Computed values

MgCd3Se2Te2 in Cmm2 / PBEsol / lowest ω_opt(Γ) (< 0 if imaginary) 35.71 cm^-1
paralstonite barium calcium carbonate / r2SCAN+U ΔSCF, scaled to measurement / estimated E_abs (Ce³⁺, lowest 4f→5d) 3.57 eV
cobalt sulfarsenide (CoAsS) in P213, at 600 K / r2SCAN / median phonon mean free path for heat conduction 42 nm / median speed of heat-carrying phonons 3.7 km s⁻¹ / thermal-conductivity-weighted median phonon lifetime 11 ps
half-Heusler HfCoSb in F-43m / r2SCAN / bulk modulus B 153 GPa
Mn2Cu9Sb in P4/mmm, at 4.5 GPa / PBEsol+DMFT / maximum long-time d-shell magnetic moment in the paramagnetic phase 3.548 Bohr magnetons / maximum short-time (τ = 0) d-shell moment 3.671 Bohr magnetons
RhAu in I41/amd, on the lattice of RhPt / PET-OMat-S (machine-learned potential) / lowest ω_opt(Γ) (< 0 if imaginary) 140.1 cm^-1
Ca3Mg5Si8O24 in P1 / r2SCAN / Bader partial charge averaged over Ca sites 1.63 e / Bader partial charge averaged over Mg sites 1.77 e / Bader partial charge averaged over Si sites 3.32 e / Bader partial charge averaged over O sites -1.68 e
ScHf2Sn in Cmcm / r2SCAN / ρλ product along the least favorable axis 141 ×10⁻¹⁶ Ω m²
Li5CuSe3 in C2/c / r2SCAN / theoretical lowest direct bandgap 2.10 eV
YIn2As3 in I4/mmm / PBEsol / electronic density of states near the Fermi level (within about 0.2 eV) 0.385 states/eV per atom
strontium disulfide (SrS2) in I4/mcm / r2SCAN / unit-cell parameter a 6.128 Å / cell length c 7.683 Å / ρ 3.493 g cm⁻³ / average nearest-neighbor distance 2.437 Å / d_min(Sr–first shell) 3.103 Å / maximum distance from Sr to its first-shell neighbors 3.103 Å [expt.: a = 6.095, c = 7.616 Å (cell quoted from ICSD entry 642)]
ScMg4Zr2 in I4/mmm / r2SCAN / formation energy -0.02 eV atom⁻¹
CuScSb2S5 in Cmc21, interstitial H, in the growth that favours it most / r2SCAN+rVV10 with HSE06 band edges / formation energy with the Fermi level at midgap 1.27 eV
TbCu4Al8(100) surface in I4/mmm, terminated by a half layer of Al, with Al and 4 Cu beneath / r2SCAN / work function Φ 4.49 eV
Hf7P4 in C2/m / r2SCAN / B 157 GPa
Mg3BeS2Se2 in R3m / LDA / static dielectric constant ε0 8.3
AgVTeO5 in P21/c / r2SCAN + SOC / spin splitting of the valence band 0.00 meV / valence-band spin-splitting strength αv 0.00 eV Å / conduction-electron spin splitting 0.00 meV / conduction-band spin-splitting coefficient α 0.00 eV Å
La3AlO6 in Cmc21, Zr-on-La substitution, site 8b at 0.19 0.39 0.04 / r2SCAN with HSE06 band edges / trap level Et − Ev (0/+) 4.95 eV / trap depth Ec − Et (0/+) 0.85 eV / trap level Et − Ev (-/0) 4.96 eV / trap depth Ec − Et (-/0) 0.84 eV
Cd2MgSe2Te in Immm / r2SCAN / cell volume per atom 24.0 Å3/atom
HgSn2Br6 in C2/m / r2SCAN+rVV10 / formation energy -0.72 eV atom⁻¹
LaMo2SbO9 in C2/c / r2SCAN / rate of change of the band gap with pressure -35.0 meV/GPa / theoretical volumetric deformation potential of the energy gap 1.45 eV / theoretical derivative of the smallest direct gap with respect to ln V 1.37 eV / B 41.4 GPa
Ba2IrO4 in I4/mmm, neutral Ba vacancy, Ba-rich / r2SCAN / defect formation energy (no ionic relaxation) 6.93 eV / net magnetic moment change Δμ 2.7 Bohr magnetons
ZrGa2Al in I-4m2 / r2SCAN / shear elastic modulus 84.9 GPa / elastic modulus 203 GPa / ν 0.19 / ρ 6.20 g cm⁻³ / B 110 GPa / elastic anisotropy index Aᵁ 0.62
SiO2(001) (I-42d)/NaLuS2(10-14) interface / r2SCAN+rVV10 / shortest interatomic distance across the interface 2.06 Å